{"compound": "hexagonal Sc10Ga3As3", "space_group": "P-62m, #189", "method": "r2SCAN meta-GGA", "total magnetic moment per atom [μB per atom]": 0.07}
{"compound": "tetragonal Na2GaH5", "space_group": "P4/mmm, #123", "method": "r2SCAN meta-GGA", "volume per atom [Å3/atom]": 12.1}
{"compound": "orthorhombic Sc2PdAgGa4", "space_group": "Amm2, #38", "method": "r2SCAN meta-GGA", "average atomic basin volume of scandium from Bader analysis [Å3]": 11.9, "average atomic basin volume of palladium from Bader analysis [Å3]": 21.4, "average atomic basin volume of silver from Bader analysis [Å3]": 20.9, "average atomic basin volume of gallium from Bader analysis [Å3]": 17.8}
{"compound": "tetragonal SrGaN", "space_group": "P4/nmm, #129", "method": "r2SCAN meta-GGA", "volume per atom [Å3/atom]": 18.7}
{"compound": "CsCr(SO4)2", "space_group": "C2/m", "method": "r2SCAN+U", "remark": "the magnetic order is undecided", "μ0M [T]": 0.19, "lab value": "CsCr(SO4)2 (P-3): saturation moment per atom 0.25 μB (powder, 1.8 K, magnetisation against field)"}
{"compound": "La2Cu3Ga4Sn", "space_group": "P-4m2", "method": "r2SCAN meta-GGA", "bulk resistivity times mean free path along the axis where the product is largest [×10⁻¹⁶ Ω m²]": 30.9}
{"compound": "Li2O", "space_group": "P42/mnm", "system": "at 300 K", "method": "r2SCAN meta-GGA", "a-axis lattice thermal conductivity of a single 100 nm grain [W/m·K]": 13, "lattice contribution to the thermal conductivity along b within one grain of size 100 nm [W/m·K]": 13, "c-axis lattice thermal conductivity of a single 100 nm grain [W/m·K]": 23}
{"compound": "tetragonal BaSr3Zn4", "space_group": "P4/mmm, #123", "method": "r2SCAN meta-GGA", "elastic stiffness C11 [GPa]": 51.9, "elastic stiffness C12 [GPa]": 11.4, "elastic stiffness C13 [GPa]": 16.3, "elastic stiffness C33 [GPa]": 47.0, "elastic stiffness C44 [GPa]": 19.6, "elastic stiffness C66 [GPa]": 15.1}